{"compound": "Hf2 Se4 Te2 Zr1", "space_group": "P3m1", "system": "external pressure of 2 GPa", "method": "rev-vdW-DF2", "volume per atom [Å³/atom]": 25.1}
{"compound": "Nb2 O7 U1", "space_group": "Cmcm", "method": "r2SCAN+U", "volume per atom [Å³/atom]": 13.1, "measured": "volume 12.96 Å³/atom (diffraction)"}
{"compound": "Co2 V2 Y1", "space_group": "I4/mmm", "method": "r2SCAN meta-GGA", "volume per atom [Å³/atom]": 15.4}
{"compound": "Br5 Cs2 I1 Si1", "space_group": "I4mm", "method": "r2SCAN+rVV10", "volume per atom [Å³/atom]": 34.3}
{"compound": "Ga7 In1 Se6 Te2", "space_group": "P3m1", "method": "BEEF-vdW", "volume per atom [Å³/atom]": 29.7}
{"compound": "elpasolite Rb₂NaErF₆", "method": "r2SCAN meta-GGA", "volume per atom [Å³/atom]": 16.9}
{"compound": "Mg4N2S", "space_group": "Cmcm", "method": "r2SCAN meta-GGA", "volume per atom [Å³/atom]": 13.2}
{"compound": "Al1 Ru1 Y1", "space_group": "Pbcm", "method": "r2SCAN meta-GGA", "volume per atom [Å³/atom]": 19.5}
{"compound": "Al1 Cu2 Ti2", "space_group": "P4₂/mnm", "method": "r2SCAN meta-GGA", "volume per atom [Å³/atom]": 14.5}
{"compound": "As1 Ga4 P2 Sb1", "space_group": "P3m1", "system": "-1% strain applied along the [11̄00] axis", "method": "GFN1-xTB (tight binding)", "volume per atom [Å³/atom]": 24.2}
{"compound": "Li8BaAg4", "space_group": "I4/mmm", "method": "r2SCAN meta-GGA", "volume per atom [Å³/atom]": 20.1}
{"compound": "Ag2 Cu4 Se7 Ta2 Te1", "space_group": "Pm", "method": "r2SCAN+rVV10", "volume per atom [Å³/atom]": 24.5}
{"compound": "Ac4RhPtBr2", "space_group": "P2/m", "method": "r2SCAN+rVV10", "volume per atom [Å³/atom]": 33.5}
{"compound": "Cu1 S3 Sn1 Y1", "space_group": "P2₁/m", "system": "+1.5% (001) biaxial strain", "method": "HSE06 hybrid DFT", "volume per atom [Å³/atom]": 22.5}
{"compound": "Ti4GeSi7", "space_group": "P4mm", "method": "r2SCAN meta-GGA", "volume per atom [Å³/atom]": 14.3}
{"compound": "Cs2Hg6S7", "space_group": "P42nm", "method": "HSEsol", "volume per atom [Å³/atom]": 26.9, "measured": "volume 27.62 Å³/atom (215 K, diffraction)"}
{"compound": "Ba3TeO6", "space_group": "R-3", "method": "r2SCAN meta-GGA", "volume per atom [Å³/atom]": 17.1}
{"compound": "Nb2Pt", "space_group": "P4/nmm", "method": "PET-OMAD-S (machine-learned potential)", "volume per atom [Å³/atom]": 16.9}
{"compound": "NaNbO2", "space_group": "P63/mmc", "method": "r2SCAN meta-GGA", "volume per atom [Å³/atom]": 10.9, "measured": "volume 11.01 Å³/atom (diffraction)"}
{"compound": "Au1 Sc1 Y1 Zn1", "space_group": "F4̄3m", "method": "r2SCAN meta-GGA", "volume per atom [Å³/atom]": 21.0}
{"compound": "F6 Hf1 Sr1", "space_group": "R3̄m", "method": "r2SCAN+rVV10", "volume per atom [Å³/atom]": 13.8, "measured": "F6 Hf1 Sr1 (P21/c): volume 15.94 Å³/atom (293 K, diffraction)"}
{"compound": "CsPbO6I", "space_group": "P312", "method": "LAK", "volume per atom [Å³/atom]": 19.4}
{"compound": "rutile niobium(IV) oxide", "space_group": "P4₂/mnm", "method": "GGA-PBEsol", "volume per atom [Å³/atom]": 11.7, "measured": "NbO2 (I41/a): volume 11.72 Å³/atom (diffraction)"}
{"compound": "BaVS3", "space_group": "Cmc21", "method": "SevenNet-0 (machine-learned potential)", "volume per atom [Å³/atom]": 22.5, "measured": "volume 21.73 Å³/atom (diffraction)"}
{"compound": "ordered Sn₀.₅Si₀.₅O₂", "space_group": "P4₁22", "method": "rigid-ion Morse (force field)", "volume per atom [Å³/atom]": 22.4}
{"compound": "P7 Ru12 Sr2", "space_group": "P6̄", "method": "r2SCAN meta-GGA", "volume per atom [Å³/atom]": 14.6}
{"compound": "Cu1 O5 Ta1 Ti1", "space_group": "P2₁/c", "method": "r2SCAN meta-GGA", "volume per atom [Å³/atom]": 13.7}
{"compound": "CaSeO3", "space_group": "P21", "method": "r2SCAN meta-GGA", "volume per atom [Å³/atom]": 16.8}
{"compound": "La1 Nb1 S6 Sc2", "space_group": "C2/m", "method": "r2SCAN+rVV10", "volume per atom [Å³/atom]": 20.8}
{"compound": "Li2Mn3Ga2Te8", "space_group": "F222", "method": "r2SCAN meta-GGA", "volume per atom [Å³/atom]": 31.0}
{"compound": "YScSe3", "space_group": "Pnma", "method": "r2SCAN meta-GGA", "volume per atom [Å³/atom]": 24.3}
{"compound": "Ga4 Pt2 Sr1", "space_group": "Pnma", "method": "r2SCAN meta-GGA", "volume per atom [Å³/atom]": 18.3}